Task: estimate the B3LYP result for triclinic TlSbS2 (remark: it relaxed far from the starting structure; of the electrons alone, at long wavelengths).
Answer: optical index n 2.40 and double refraction 0.569

Task: estimate the r²SCAN, of the electrons alone, at long wavelengths result for BiTaO4 in Pnna.
Answer: optical index n 2.313 and double refraction 0.063

Task: estimate the r²SCANh result for KTP-type KTiO(AsO4) (remark: of the electrons alone, at long wavelengths).
Answer: optical index n 1.82 and double refraction 0.0989
When KTiO(AsO4) (Pna21) is measured, the size of the birefringence is 0.0863 (at 1064 nm).

Task: estimate the PBE0 result for rock-salt RbF (remark: of the electrons alone, at long wavelengths).
Answer: optical index n 1.40 and double refraction 0.000
Measurements on RbF (Fm-3m) find a refractive index of 1.394 (at 750 nm).

Task: estimate the r²SCAN0, of the electrons alone, at long wavelengths result for Y2W3O12 in Pba2, orthorhombic.
Answer: optical index n 1.697 and double refraction 0.037

Task: estimate the PBE0 result for YIG (Y3Fe5O12) (remark: of the electrons alone, at long wavelengths).
Answer: optical index n 2.14 and double refraction 0.000
In the lab, it shows a refractive index of 2.22 (single crystal, at 1153 nm).